{"formula": "V3NiRu4", "sg": "I4/mmm", "xc": "r2SCAN", "net spin moment [μB per atom]": 0.07}
{"formula": "Sr2NiUO6", "sg": "P21/c", "case": "(001) surface, ending in half a plane of Sr2O2 over 2 O", "xc": "r2SCAN+U", "Ni magnetic moment (topmost sites, within atomic spheres) [μB]": 1.63}
{"formula": "Nb₄ZnSnC₂", "sg": "P6̄m2, no. 187", "xc": "r2SCAN", "reflectivity at 450 nm [%]": 45, "reflectivity at 550 nm [%]": 48, "reflectivity at 633 nm [%]": 50, "reflectivity at 650 nm [%]": 51}
{"formula": "LiGa(SeO₃)₂", "sg": "I4̄2d, no. 122", "xc": "r2SCAN", "averaged Li self-IFC [N/m]": 66, "averaged Ga self-IFC [N/m]": 265, "averaged Se self-IFC [N/m]": 549, "averaged O self-IFC [N/m]": 247}
{"formula": "Ba2PbO4", "sg": "Pbam", "lab value": "Ba2PbO4 (I4/mmm): volume = 17.53 Å³/atom (diffraction)", "xc": "r2SCAN", "cell volume per atom [A^3/atom]": 17.9}
{"formula": "Rb2AgPuCl6", "sg": "I4/m", "xc": "HSE06", "calculated band gap E_g [eV]": 3.32}
{"formula": "La₆C₂N", "sg": "C2/m, no. 12", "xc": "r2SCAN+rVV10", "second-order elastic constant C46 [GPa]": 13.7}
{"formula": "In3Al2As3P2", "sg": "R3m", "xc": "PBEsol", "remark": "doubtful", "c-axis lattice thermal conductivity at 300 K [W m-1 K-1]": 9.108}